Computed values

Q: What does r2SCAN give for CaY2Co (C2/m)?
A: The Co quadrupolar coupling magnitude is 37.7 MHz and the highest-frequency Co NQR line is 7.58 MHz.

Q: What does r2SCAN+rVV10 give for TaSb2(10-1) [C2/m] grown on BeS(110) [F-43m]?
A: The shortest interfacial contact distance is 3.11 angstrom and the interfacial dipole shift is -0.07 eV.

Q: What does r2SCAN+rVV10 give for orthorhombic SiAs2 (Pbam)?
A: The bulk modulus B is 26 GPa.

Q: What does r2SCAN+rVV10 give for Sr3Sb2Te2S4 (R-3m)?
A: The bulk modulus B is 39 GPa.

Q: What does r2SCAN give for ScZrW4 (F-43m)?
A: The calculated E_g (with SOC) is 0.00 eV.

Task: estimate the r2SCAN + SOC result for holes in ZnInAlTe3Se (P1).
Answer: Seebeck coefficient α for a doping density of 1e+18/cm³ at 900 K 645 μV/K, Seebeck coefficient α for a doping density of 1e+19/cm³ at 900 K 449 μV/K, Seebeck coefficient α for a doping density of 1e+20/cm³ at 900 K 267 μV/K and Seebeck coefficient α for a doping density of 1e+21/cm³ at 900 K 125 μV/K

Q: What does r2SCAN give for AuMg4Pd2Pt (#166)?
A: The L* (CIELAB colour) is 84, the redness (a*) is 9, the CIELAB yellow-blue coordinate b* is 3 and the chroma (C*_ab) is 9.

Task: estimate the r2SCAN+rVV10 with HSE06 band edges result for N incorporated on the Se sublattice (N_Se) in BeCd3Se4 (#215) (remark: further charges may be stable).
Answer: acceptor ionization energy (0/1-) 0.26 eV and charge-state transition level (0/1-) under the CBM 1.86 eV

Task: estimate the HSE06 result for CoFe4NiPt2 (#99).
Answer: D(E) averaged from about 0.2 eV below to about 0.2 eV above E_F 0.368 states/eV per atom, electron spin polarization in an energy window around E_F -44.69 % and largest single-site spin moment (m_max) 3.490 Bohr magnetons

Task: estimate the r2SCAN+rVV10 result for a-Si68H20N12 (2.154 g/cm3) (remark: a learned potential made the glass; this method failed its lab check; its conductivities tend to be low).
Answer: harmonic (Allen-Feldman) thermal conductivity at 600 K 0.665 W m⁻¹ K⁻¹

Q: What does r2SCAN with HSE06 band edges give for Pb on Zr's site in Pb3ZrTi2O9 (Cm) (in the growth that favours it most)?
A: The E_form at the VBM (q = -1) is 3.01 eV and the E_form at the VBM (q = -2) is 4.54 eV.

Q: What does HSE06 give for Mg2O3Zn (#9)?
A: The calculated band gap is 4.2 eV.

When unstrained AlCo2Mn (Fm-3m) is measured, the saturation moment per atom is 1 μB.
Q: What does PBEsol+SOC give for AlCo2Mn (#225) ((001)-plane biaxial strain: +1.5%)?
A: The magnetization M is 1.0 μ_B/atom.

Task: estimate the r2SCAN + SOC result for holes in Bi3O5 (P-1) (remark: The undoped crystal's own electrons and holes change the coefficient by 10 μV/K or more up to 10¹⁸ per cm³ at 900 K, and the second set's often at heavier doping and lower temperature too. Those values hang on the gap, and on giving electrons and holes the same relaxation time. r2SCAN usually makes a gap too narrow. HSE06 gives these bands a gap of 2.10 eV).
Answer: Seebeck coefficient α for a doping density of 1e+18/cm³ at 300 K 672 μV/K, Seebeck coefficient α for a doping density of 1e+19/cm³ at 300 K 474 μV/K, Seebeck coefficient α for a doping density of 1e+20/cm³ at 300 K 278 μV/K and Seebeck coefficient α for a doping density of 1e+21/cm³ at 300 K 97 μV/K

Q: What does r2SCAN + SOC give for Al3AuCo2Zr3 (#189)?
A: The orbital moment μ_L of Co for spins parallel to the c axis is 0.044 Bohr magnetons and the cobalt orbital moment m_orb for S ∥ a is 0.050 Bohr magnetons.

Measurements on unstrained Nb2O5 (C2/m) find a volume of 14.64 Å³/atom (diffraction).
Task: estimate the MACE-MPA-0+D3(BJ) (machine-learned potential) result for R-diniobium pentoxide ((010)-plane biaxial strain: -1%).
Answer: volume per atom 14 Å3/atom

Task: estimate the r2SCAN result for Sc3Au3Sb4 (I-43d).
Answer: electron effective mass m* 0.36 m_e

Task: estimate the SCAN+rVV10 result for GeSiSn3 (#160).
Answer: calculated band gap 0.0 eV

Q: What does r2SCAN give for IrNi6Zn2 (#12)?
A: The density of states at the Fermi energy including spin-orbit interaction is 0.90 per eV per atom and the SOC-corrected cohesive energy is 4.12 eV/atom.

Q: What does r2SCAN + SOC give for holes in Ag2CuPTe4 (I-4) (remark: The undoped crystal's own electrons and holes change the coefficient by 10 μV/K or more up to 10¹⁹ per cm³ at 300 K, up to 10²⁰ at 600 K and up to 10²⁰ at 900 K, and the second set's often at heavier doping and lower temperature too. Those values hang on the overlap, and on giving electrons and holes the same relaxation time. r2SCAN can close a real gap. HSE06 gives these bands a gap of 0.37 eV)?
A: The peak τ-scaled power factor σS²/τ at 300 K is 6.8 ×10¹⁰ W/(m K² s), the peak τ-scaled power factor σS²/τ at 600 K is 23 ×10¹⁰ W/(m K² s) and the peak τ-scaled power factor σS²/τ at 900 K is 39 ×10¹⁰ W/(m K² s).

Q: What does LDA give for LuScTi4Co6 (I4/mmm)?
A: The D(E) averaged from about 0.4 eV below to about 0.4 eV above E_F is 1.083 states/eV per atom and the largest single-site spin moment (m_max) is 0.000 Bohr magnetons.

Task: estimate the HSE06 result for Ge on Sb's site in Ba5Sb4 (Cmce) (site 8f at 0 0.11 0.61) (remark: further charges may be stable).
Answer: acceptor ionization energy (0/1-) 0.14 eV and charge-state transition level (0/1-) under the CBM 0.58 eV

Q: What does HSE06 give for Al2Bi3K3 (#63)?
A: The calculated smallest direct band-gap energy E_g,dir is 0.80 eV, the calculated E_g (with SOC) is 0.53 eV and the calculated smallest same-k valence-to-conduction gap with SOC is 0.77 eV.

Task: estimate the r2SCAN+rVV10 result for RbNdTe4 (P4/nbm).
Answer: average net Bader charge per Rb atom 0.79 e, average net Bader charge per Nd atom 1.71 e and average net Bader charge per Te atom -0.63 e